We ran r2SCAN on Y2RhPt3Ge4 (space group P-4m2) and found that its energy above hull (E_hull) is 17 meV atom⁻¹, its cohesive energy is 5.58 eV atom⁻¹, its density of states at the Fermi energy is 0.49 per eV per atom, its γ_bare is 11.5 mJ/(mol K²), its density ρ is 10.62 g/cc and its formation energy per atom including spin-orbit coupling is -0.943 eV atom⁻¹.
When Ho5PdBi2 (space group Pnma) is calculated with r2SCAN+rVV10, the energy above hull (E_hull) is 0.0 meV atom⁻¹, the density of states at the Fermi energy is 0.54 per eV per atom, the γ_bare is 10.16 mJ/(mol K²), the density ρ is 10.34 g/cc, the total mag. moment w/o 4f contribution is 1.01 μB per formula unit and the formation energy per atom including spin-orbit coupling is -0.809 eV atom⁻¹.
We ran PBEsol+DMFT on CMo2 (space group P-3m1) and found that its γel is 3.681 mJ/(mol K²). In experiments on CMo2 (Pbcn), the Sommerfeld coefficient is 5.61 mJ/(mol K²) (at a low temperature, from the heat capacity, on a polycrystal).
We ran r2SCAN+rVV10 on Gd4CoAt5 (space group P-1) and found that its energy above hull (E_hull) is 0.0 meV atom⁻¹, its density of states at the Fermi energy is 0.14 per eV per atom, its γ_bare is 3.2 mJ/(mol K²), its density ρ is 8.07 g/cc and its formation energy per atom including spin-orbit coupling is -0.904 eV atom⁻¹.
When RhRuAl2 (space group Fm-3m) is calculated with LDA, the lowest zone-center optical phonon frequency (negative if imaginary) is 219.6 cm-1, the average linear thermal expansion coefficient at 300 K is 7.496 ×10⁻⁶ K⁻¹, the thermodynamic Grüneisen parameter γth at 300 K is 1.814, the heat capacity Cp at 300 K is 89.64 J/(mol K) and the entropy at 298.15 K is 95.08 J/(mol K).
When KYSiS4 (space group P21) is calculated with r2SCAN, the vibrational entropy S_vib at T = 50 K is 23.1 J/(mol K), the vibrational entropy S_vib at T = 100 K is 70.7 J/(mol K), the vibrational entropy S_vib at T = 200 K is 150.5 J/(mol K), the vibrational entropy S_vib at T = 298 K is 208.6 J/(mol K), the vibrational entropy S_vib at T = 600 K is 322.7 J/(mol K) and the vibrational entropy S_vib at T = 1000 K is 409.5 J/(mol K).
When Sr2RhCu (space group Amm2) is calculated with r2SCAN, the energy above hull (E_hull) is 38 meV atom⁻¹, the cohesive energy is 3.41 eV atom⁻¹, the density of states at the Fermi energy is 0.37 per eV per atom, the γ_bare is 3.44 mJ/(mol K²) and the density ρ is 5.29 g/cc.
When Ba3UTe7 (space group Imm2) is calculated with r2SCAN+rVV10, the energy above hull (E_hull) is 39 meV atom⁻¹, the cohesive energy is 4.17 eV atom⁻¹, the density of states at the Fermi energy is 0.04 per eV per atom, the γ_bare is 1.1 mJ/(mol K²), the density ρ is 6.19 g/cc and the formation energy per atom including spin-orbit coupling is -1.407 eV atom⁻¹.
We ran PBEsol+DMFT on a Co3Cu2(10-11) slab (space group R-3m) (4.3-Å-thick slab) and found that its γel is 152.50 mJ/(mol K²).
When LaBiO2Te (space group I4mm) is calculated with r2SCAN, the vibrational entropy S_vib at T = 50 K is 27.0 J/(mol K), the vibrational entropy S_vib at T = 100 K is 67.0 J/(mol K), the vibrational entropy S_vib at T = 200 K is 127.5 J/(mol K), the vibrational entropy S_vib at T = 298 K is 170.5 J/(mol K), the vibrational entropy S_vib at T = 600 K is 253.0 J/(mol K) and the vibrational entropy S_vib at T = 1000 K is 315.5 J/(mol K).
We ran r2SCAN on BaPtIrO6 (space group P312) and found that its vibrational entropy S_vib at T = 50 K is 23.4 J/(mol K), its vibrational entropy S_vib at T = 100 K is 62.1 J/(mol K), its vibrational entropy S_vib at T = 200 K is 133.2 J/(mol K), its vibrational entropy S_vib at T = 298 K is 194.4 J/(mol K), its vibrational entropy S_vib at T = 600 K is 328.5 J/(mol K) and its vibrational entropy S_vib at T = 1000 K is 438.3 J/(mol K).
When dhcp gadolinium metal (Gd) is calculated with r2SCAN, the energy above hull (E_hull) is 32 meV atom⁻¹, the cohesive energy is 3.99 eV atom⁻¹, the density of states at the Fermi energy is 0.64 per eV per atom, the γ_bare is 1.51 mJ/(mol K²) and the density ρ is 7.59 g/cc. Experiment gives Gd (hexagonal, P63/mmc) a cohesive energy of 4.14 eV per atom and a density of 7.87 g/cm³ (293 K). Experiment gives Gd (α, P63/mmc) a Sommerfeld coefficient of 4.48 mJ/(mol K²).
We ran r2SCAN on Sc8Te4Se3S (space group R-3m) and found that its energy above hull (E_hull) is 54 meV atom⁻¹, its cohesive energy is 4.83 eV atom⁻¹, its density of states at the Fermi energy is 0.43 per eV per atom, its γ_bare is 16.3 mJ/(mol K²), its density ρ is 5.26 g/cc and its formation energy per atom including spin-orbit coupling is -1.588 eV atom⁻¹.
We ran ab initio molecular dynamics (r2SCAN, at a learned potential's melting point) on Ru2VIn (space group P4/mmm) and found that its AIMD enthalpy change on melting is 146.8 kJ/mol, its volume change on melting is 9.8 %, its AIMD crystal volume at the calculated melting temperature is 15.83 Å^3/atom, its melt density from ab initio molecular dynamics at the calculated melting temperature is 8.79 g/cc, its mean self-diffusion coefficient D of the liquid at the calculated melting temperature from ab initio molecular dynamics is 1.8 10⁻⁵ cm²/s and its AIMD density of states at the Fermi level of the liquid at the calculated melting point is 0.92 per eV and atom.
When YCuSe2 (space group C2/m) is calculated with r2SCAN, the lowest zone-center optical phonon frequency (negative if imaginary) is 68.75 cm-1, the average linear thermal expansion coefficient at 300 K is 13.95 ×10⁻⁶ K⁻¹, the thermodynamic Grüneisen parameter γth at 300 K is 1.369, the heat capacity Cp at 300 K is 97.48 J/(mol K) and the entropy at 298.15 K is 151.16 J/(mol K).
We ran r2SCAN on Ca2AuGe3 (space group Fmmm) and found that its energy above hull (E_hull) is 4 meV atom⁻¹, its cohesive energy is 3.87 eV atom⁻¹, its density of states at the Fermi energy is 0.13 per eV per atom, its γ_bare is 1.92 mJ/(mol K²), its density ρ is 6.06 g/cc and its formation energy per atom including spin-orbit coupling is -0.680 eV atom⁻¹.